We ran r²SCAN+rVV10 on CaMgSb (I4/mmm, No. 139) and found that its ΔEf is -0.9 eV/atom.
We ran WC on W (Im-3m, No. 229) and found that its density of states within about 0.4 eV of the Fermi energy is 0.473 states/eV per atom.
We ran r2SCAN on RaThN2 (P6_3/mmc, No. 194) and found that its magnetization M is 0.0 μB/atom.
When BaCuScS3 (Cmcm, No. 63) is calculated with r²SCAN+rVV10, the magnetization M is 0.0 μB/atom.
When C14 ZrOs2 is calculated with PBEsol, the unit-cell parameter a is 5.177 Å, the c-axis lattice parameter is 8.521 Å, the density is 15.84 g/cm3 and the average nearest-neighbor distance ⟨dNN⟩ is 2.696 Å. As measured, ZrOs2 (P63/mmc) has a = 5.219, c = 8.538 Å (C14).
We ran r2SCAN on huntite CaMg3(CO3)4 and found that its volume is 10 Å³/atom. When it is measured, the volume is 10.19 Å³/atom (diffraction).
We ran HSE06 on K2CO2(CO3) (Amm2) and found that its calculated direct gap Eg^dir is 4.25 eV.
We ran PBEsol on HSE06 bands + spin-orbit coupling on tetragonal GeO2 ((001) biaxial strain, ε = -1.5%) and found that its direction-averaged μe at room temperature is 410.4 cm²/Vs, its electron mobility μn (avg. in strained plane, T = 300 K) is 356.8 cm²/Vs and its μe,⊥(300 K) along the strain-plane normal is 517.6 cm²/Vs.
When β-BiI is calculated with r²SCAN+D4, the electron density-of-states effective mass is 0.39 mₑ, the smallest splitting between the lowest and next conduction bands near the conduction band minimum is 0.33 eV, the effective electron mass mn* in the direction of lowest mass is 0.12 mₑ, the largest principal value of the conduction-band effective mass tensor is 2.18 mₑ, the energy separation to the next conduction band at the CBM is 0.61 eV and the hole density-of-states effective mass is 1.56 mₑ. In the lab, it shows an electron mass of 0.15 m_e (2.6e+18 carriers per cm³, in the basal plane, Shubnikov-de Haas cyclotron mass).
We ran r²SCAN+rVV10 on K2MgSnI6 (R3, No. 146) and found that its volume is 41 Å³/atom.
When PbCdSe2 (R-3m, No. 166) is calculated with LDA, the lowest optical phonon frequency at Γ (imaginary shown as negative) is 64.88 cm^-1.
When LiBaBr3 (Cmcm) is calculated with r2SCAN, the ΔEf is -2.2 eV/atom.
We ran PBEsol on TiIrCoAl (P4mm) and found that its volume is 13 Å³/atom.
When Pt4AlSi (P4/mmm, No. 123) is calculated with PBEsol, the volume is 15 Å³/atom.
We ran r²SCAN+rVV10 on VO(PO4) (P-1) and found that its volume is 11 Å³/atom. Measurements on VO(PO4) (Pnma) find a volume of 11.87 Å³/atom (diffraction).
We ran HSE06 on PdSnS (P2_13, No. 198) and found that its ΔEf is -0.6 eV/atom.
We ran r²SCAN+U+rVV10 on CsCrNbCl6 (Cc, No. 9) and found that its ΔEf is -1.6 eV/atom.
When a 2D sheet of rhombohedral Sb2Se3 (1 monolayer) is calculated with LDA, the cleavage energy is 0.3 J/m2.
When ordered NBr0.5Cl0.5 (Pmma, No. 51) is calculated with r²SCAN+D4, the ν_NQR(⁷⁹Br) is 474.27 MHz.
When Bi2NbO5Cl (P4mm, No. 99) is calculated with r²SCAN+rVV10, the density is 6.86 g/cm3, the ΔE vs. competing phases is 160 meV per atom and the cohesive energy Ec is 4.93 eV/atom.
We ran r²SCAN+rVV10 on BeThN2 (Cmc21) and found that its total (electronic + ionic) dielectric constant is 21.
We ran PBE on NaNbO3 (R3c, No. 161) and found that its magnetization M is 0.0 μB/atom.
When Li3BaAgS3 (Pmm2) is calculated with HSE06, the calculated direct gap Eg^dir is 2.64 eV and the density is 3.90 g/cm3.
When SrB2O4 (R-3, No. 148) is calculated with r²SCAN+rVV10, the ΔEf is -2.9 eV/atom.
We ran GW (G₀W₀@PBE) on galena (PbS) and found that its calculated band gap is 0.8 eV. In the lab, it shows a band gap of 0.41 eV (cubic, 298 K).
When NaMnAs (P4/nmm, No. 129) is calculated with r²SCANh, the largest local moment is 4.17 μB, the magnetic polarization J is 0.00 T and the E(lowest non-FM order) − E(FM) is -382 meV per magnetic atom. Measurements on it find an ordered moment of 4 μB (tetragonal Cu2Sb-type, powder, for Mn, neutron diffraction).
We ran r²SCAN+U on Cs2AgMoF6 (Fm-3m, No. 225) and found that its magnetization M is 0.3 μB/atom.
When 3R-MoSe2 (R3m) is calculated with GFN1-xTB (tight binding) (remark: doubtful: it relaxed to a cell whose proportions differ from the given one's by over 8%), the volume is 20 Å³/atom.
When germanium (dopant: gallium, concentration: 10^20.05 atoms/cm³, growth temperature: 700 °C) is calculated with r²SCAN (remark: in holes, at the solubility limit), the doping limit in cm⁻³ (log10) is 20.82.
When Hg3As2O2F8 (P-1) (no spin) is calculated with r²SCAN+rVV10, the calculated direct gap Eg^dir is 0.58 eV.
We ran LDA+SOC on Li2Se (Fm-3m, No. 225) (in the Li2S lattice) and found that its calculated min. direct gap is 4.091 eV.
We ran PBEsol on β-SiC ([001], [110] shear strain component = +1.8%) (remark: doubtful) and found that its electron band mass is 0.29 mₑ. When unstrained SiC (zincblende, F-43m) is measured, the electron mass is 0.31 m_e.